compound	space group	system	method	remark	result	lab value
Cd8AgMg2(112) slab	P4/mmm	-	r2SCAN	-	work function φ 3.92 eV	-
AlGa3P2Sb2	Pm	-	HSE06	-	hole effective mass mh* harmonically averaged over directions 0.180 m0	-
ZnNiLa	C2/m	-	r2SCAN	-	average QTAIM charge of La 1.27 e; average QTAIM charge of Ni -0.86 e; average QTAIM charge of Zn -0.40 e	-
IrSr2Si	R3m	recoil-free γ-ray resonance absorption by iridium-193	r2SCAN+rVV10	-	Ir isomer shift relative to Ir metal 1.31 mm/s	-
CrInO2	R-3m	+1% biaxial strain in the (11-20) plane	HLE17	-	total magnetic moment per atom 0.76 μB per atom	-
HfCl4	I41/amd	-	r2SCAN+SOC	-	V/N 22.6 Å³/atom	HfCl4 (P2/c): volume 27.35 Å³/atom (diffraction)
Zn6Hf2Sc	P6/mmm	-	r2SCAN	-	σ_abs/V for a small spherical nanoparticle in water at λ = 400–700 nm 20 μm²/μm³; σ_abs/V for a small spherical nanoparticle in water at λ = 700–1350 nm 6.7 μm²/μm³	-
AlAg2(100) slab	P4/nmm	4.3 Å film	PBEsol	doubtful	DOS within ~0.2 eV of EF 0.416 states/eV per atom	-
RhNiLa3	C2/m	-	r2SCAN	-	spectral position of the reflectivity minimum 450 nm; reflectance R(λ_dip) 48 %	-
Al2GaN3	Cc	substitutional carbon impurity at the nitrogen site, site 4a at 0.37 0.41 0.12, in the growth that favours it most	r2SCAN with HSE06 band edges	-	energy of formation for net charge +2 with the electron chemical potential at the VBM 2.74 eV; energy of formation for net charge 0 with the electron chemical potential at the VBM 3.15 eV; energy of formation for net charge -1 with the electron chemical potential at the VBM 4.91 eV	-
Pt2Co	Immm	-	r2SCAN	-	color coordinate L* 86; a* (CIELAB colour) 2; CIELAB b* 3; chroma C* 4	-
1T-CrTe2	-	-	r2SCAN+rVV10	-	imaginary part of the interband dielectric function at 0.5 eV 19; imaginary part of the interband dielectric function at 0.75 eV 13; imaginary part of the interband dielectric function at 1 eV 13; imaginary part of the interband dielectric function at 1.25 eV 11; imaginary part of the interband dielectric function at 1.5 eV 9.4; imaginary part of the interband dielectric function at 2 eV 7.3	-
PtPd5Y2	Pbam	-	r2SCAN	-	hyperbolic bandwidth 0.00 eV; interband ε2 averaged over 800–2500 nm 6.6	-
D019 AlTi3	-	substitutional yttrium impurity at the titanium site, 1 in 18	PBEsol	-	substitution energy 1.25 eV	-
Sn2Ag3Ge3P6	I-43m	phosphorus vacancy, in the growth that favours it most	r2SCAN with HSE06 band edges	-	energy of formation for net charge 0 with the electron chemical potential at the VBM 1.68 eV; energy of formation for net charge -1 with the electron chemical potential at the VBM 1.71 eV; energy of formation for net charge -2 with the electron chemical potential at the VBM 1.80 eV; energy of formation for net charge -3 with the electron chemical potential at the VBM 2.01 eV	-
crystalline Nb3Mo/amorphous HfO2	-	-	r2SCAN with HSE06 band edges	a learned potential made the glass; doubtful	Schottky barrier height for holes 4.016 eV	-